DFT results

monoclinic TaWTeSe3 (Pm); r²SCAN+rVV10; convex hull distance ΔE_hull: 21 meV per atom; atomisation energy per atom: 5.19 eV atom⁻¹; theoretical density: 8.87 g/cm³; formation enthalpy with spin-orbit coupling: -0.620 eV atom⁻¹
tetragonal SbBO4 (I41/amd), at a temperature of 600 K; r2SCAN meta-GGA; ω at 50% κph accumulation (100 nm grains): 128 cm^-1; ω at 90% κph accumulation (100 nm grains): 401 cm^-1
Ta2C(01-11) (P-3m1)/CuBr(110) (F-43m) stack; r²SCAN+rVV10 with HSE06 band edges (remark: this method failed a lab check: a barrier's change between two metals on one substrate); electron barrier height: 0.729 eV; hole barrier height: 1.46 eV
WSe2/GeI2 bilayer; r²SCAN+rVV10; binding energy Eb: 13.1 meV Å⁻²; d_int: 3.65 Å; interfacial dipole shift: 0.0418 eV
orthorhombic ordered Hg0.25Cd0.75Se (Pmn21), H interstitial (H_i), at the chemical potential limit most favorable to the defect; r²SCAN+rVV10 with HSE06 band edges; charge-state +1 formation energy (EF at the VB maximum): 0.73 eV; charge-state 0 formation energy (EF at the VB maximum): 1.86 eV; charge-state -1 formation energy (EF at the VB maximum): 3.48 eV
hexagonal ErV6Sn6 (P6/mmm); r2SCAN meta-GGA; shear modulus: 88.0 GPa; E: 215 GPa; Poisson's ratio ν: 0.22; theoretical density: 8.26 g/cm³; hydrostatic bulk modulus: 130 GPa; universal elastic anisotropy index: 0.05
triclinic LiSrCuCl5F (P1); HISS; computed energy gap: 1.74 eV
LaAlO3(01-12) (R-3c) on top of Cu(100) (Fm-3m); r²SCAN+rVV10 (remark: this method missed its lab check); normal component of the film's electronic dielectric tensor: 4.43
triclinic Pr5C2Br8 (P-1); r²SCAN+rVV10; nearest-neighbour C–C distance: 1.40 Å; first-neighbor distance r(Pr–C): 2.31 Å; first-neighbor distance r(Pr–Br): 2.89 Å
SnSb3 (R-3m); GGA-PBEsol; heat of formation: -0.02 eV atom⁻¹
Ga7AlTe8 (P3m1); HSE06+D3(BJ); volume: 28.8 Å³ per atom
tetragonal Ba2CuScO4 (P4/mmm); r2SCAN meta-GGA; u_rms of Ba along c at 298 K: 0.081 Å; Ba RMS displacement ⊥ c at 298 K: 0.092 Å; u_rms of Cu along c at 298 K: 0.071 Å; Cu RMS displacement ⊥ c at 298 K: 0.103 Å; u_rms of Sc along c at 298 K: 0.092 Å; Sc RMS displacement ⊥ c at 298 K: 0.064 Å
hexagonal SmAuIn (P-62m); r2SCAN meta-GGA; volume: 23.6 Å³ per atom [lab value: volume = 23.16 Å³/atom (diffraction)]
triclinic C8H6BrN3O2 (P-1), under biaxial strain of +2.4% in the (001) plane; r²SCAN+rVV10; computed energy gap: 2.94 eV
cubic Ra2ZnReO6 (Fm-3m); r2SCAN meta-GGA; highest nuclear quadrupole resonance frequency of oxygen: 1.00 MHz
AlGa3N4(010) (Cm) [wurtzite (11-20)] on top of InN(10-10) (P63mc); r²SCAN+rVV10; ideal work of separation: 1.92 J/m^2; minimum interfacial distance: 1.54 Å; interface dipole (ID): -0.01 eV